Computed values

formula & space group & system & experiment & functional & result \\
\hline
Na4SiSe2S2 & P21212 & - & - & PBE & density 2.50 g/cm^3; energy relative to the most stable decomposition products 5 meV per atom; atomisation energy per atom 3.27 eV atom⁻¹ \\
rocksalt zinc oxide & - & - & ZnO (hexagonal, P63mc): formation enthalpy = -350.5 kJ/mol, or -1.816 eV/atom (298 K) & LDA & E$_{form}$ -1.59 eV atom⁻¹ \\
NaTl-type lithium aluminide & - & uniaxially strained by +1.5% along [111] & - & r2SCAN & ΔE vs. the undeformed cell 1.342 meV per atom; σ$_{uniaxial}$ (tensile > 0) 1.805 GPa \\
Ag$_{3}$Pd/Ag(111) system under conditions of 400 °C and 100 Pa & - & - & - & VASP (RPBE) & energy of the most favorable exchange with the second layer -0.25 eV; activation energy for O + H 0.84 eV; log10(cleaning time/s) 0.88 \\
Ti-Tc-Ag compound Ti$_{2}$TcAg & P4/mmm & - & - & PBEsol with the coupling to phonons & electronic heat capacity coefficient γ$_{el}$ 15.26 mJ/(mol K²) \\
NaLiW$_{2}$N$_{2}$F$_{8}$ & P1 & - & - & PBE & net magnetization 0.00 μ_B/atom \\
CsCr5Te6Se2 & C2/m & - & - & PBE & E$_{form}$ -0.40 eV atom⁻¹ \\
scandium indium nitride (ScInN$_{2}$) & P3m1 & - & - & PBEsol & elastic constant C$_{13}$ 114.8 GPa; elastic constant C$_{33}$ 111.7 GPa; elastic constant C$_{44}$ 60.14 GPa; ν (Hill average) 0.353; longitudinal acoustic velocity (polycrystalline average) 5.852 km/s; speed of sound (shear waves, polycrystal) 2.790 km/s \\
lithium tin nitride (Li$_{2}$SnN$_{2}$) & P-3m1 & (10-11) slab, film thickness 7.6 Å & - & PW91 & surface energy 0.82 J m-2 \\
LiSr2AuP2 & Pmma & - & - & r²SCAN+rVV10 & volume 22.3 Å³ per atom \\
high-temperature cubic rubidium perchlorate & - & - & volume = 18.65 Å³/atom (diffraction) & r2SCAN & volume 18.4 Å³ per atom \\
Na$_{3}$O(CN) & P4mm & - & - & HSE06+D3 & calculated smallest direct band-gap energy E$_{g}$,dir 4.36 eV; density 2.11 g/cm^3; energy relative to the most stable decomposition products 151 meV per atom \\
beryllium zinc sulfide (BeZnS$_{2}$) & P-4m2 & uniaxially strained by -2.4% along [001] & - & MACE-MPA-0 (machine-learned potential) & volume 17.1 Å³ per atom \\
beta′-AgCd & - & at 1.5 gigapascals & AgCd (Pm-3m) at ambient pressure: volume = 18.46 Å³/atom (diffraction) & WC & volume 17.8 Å³ per atom \\
HfPd2 & I4/mmm & - & - & r²SCAN with the coupling to phonons & Sommerfeld constant γ from r2SCAN 5.52 mJ/(mol K²) \\
mercury iron tungsten oxide (Hg$_{2}$FeWO$_{6}$) & C2/m & - & - & r²SCAN+U & calculated smallest direct band-gap energy E$_{g}$,dir 2.19 eV \\